First-principles data

* tetragonal BaSb2Zn (I4/mmm): r2SCAN formation enthalpy -0.74 eV atom⁻¹
* YIr (P213), no spin: r2SCAN formation enthalpy -0.58 eV atom⁻¹ [experiment: YIr (Pm-3m): formation enthalpy = -132 kJ/mol, or -0.683 eV/atom (powder, direct synthesis calorimetry at 1473 K)]
* trigonal BaCl6LuNa (P-31c): PBE formation enthalpy -2.30 eV atom⁻¹
* tetragonal NNaNi (P4_2/mmc): r2SCAN+rVV10 formation enthalpy -0.02 eV atom⁻¹
* Fe2TcGa (Fm-3m): r2SCAN formation enthalpy 0.01 eV atom⁻¹
* orthorhombic NiScSn (Pnma): r2SCAN formation enthalpy -0.65 eV atom⁻¹
* CoPS4 (C2/m): r2SCAN+rVV10 formation enthalpy -0.37 eV atom⁻¹
* luzonite-type AlAs4Ga3: r2SCAN+rVV10 formation enthalpy -0.48 eV atom⁻¹
* tetragonal As2OSr4 (I4/mmm): r2SCAN formation enthalpy -1.85 eV atom⁻¹
* orthorhombic BaNbS3 (Pma2): r2SCAN formation enthalpy -1.66 eV atom⁻¹
* tetragonal Co2MoRh (P4/mmm): PBE (remark: doubtful: it includes the strain energy of another functional's geometry) formation enthalpy -0.04 eV atom⁻¹
* triclinic CrI4La2O2 (P-1): r2SCAN+U formation enthalpy -2.22 eV atom⁻¹
* triclinic Cl7Fe2Mn (P1): r2SCAN+rVV10 formation enthalpy -1.31 eV atom⁻¹
* monoclinic LiNiO2 (lithium nickel dioxide) (P2_1/c): HSE06 formation enthalpy -1.49 eV atom⁻¹ [experiment: LiNiO2 (R-3m): formation enthalpy = -593.2 kJ/mol (powder, 298 K, high-temperature oxide melt drop solution calorimetry)]
* tetragonal Pd2Zr (I4/mmm): LDA formation enthalpy -0.78 eV atom⁻¹
* tetragonal GeMoSi (I4mm): AM05 (remark: doubtful: it includes the strain energy of another functional's geometry) formation enthalpy -0.42 eV atom⁻¹
* cubic RbBF4 (rubidium fluoroborate) (F-43m): r2SCAN+rVV10 formation enthalpy -3.24 eV atom⁻¹ [experiment: RbBF4 (Pnma): formation enthalpy = -1880 kJ/mol (298.15 K, National Bureau of Standards critical evaluation of thermochemical measurements)]
* cubic Ni7O8 (Fm-3m): r2SCAN formation enthalpy -1.16 eV atom⁻¹
* CsBr (Cmcm): PBE formation enthalpy -1.77 eV atom⁻¹ [experiment: CsBr (Pm-3m): formation enthalpy = -405.8 kJ/mol (298.15 K, evaluated thermochemical data)]
* hexagonal Ga3Lu3NiPd2 (P-62m): r2SCAN formation enthalpy -0.83 eV atom⁻¹
* tetragonal CsHPb (P4/nmm): r2SCAN formation enthalpy -0.05 eV atom⁻¹
* RbCu2O3 (I41/amd): r2SCAN formation enthalpy -0.96 eV atom⁻¹
* hexagonal zinc telluride (P6_3mc): PET-OMat-S+D3(BJ) (machine-learned potential) formation enthalpy -0.39 eV atom⁻¹ [experiment: ZnTe (F-43m): formation enthalpy = -28.1 kcal/mol (298 K)]
* Rh3Se4 (C2/m): r2SCAN formation enthalpy -0.46 eV atom⁻¹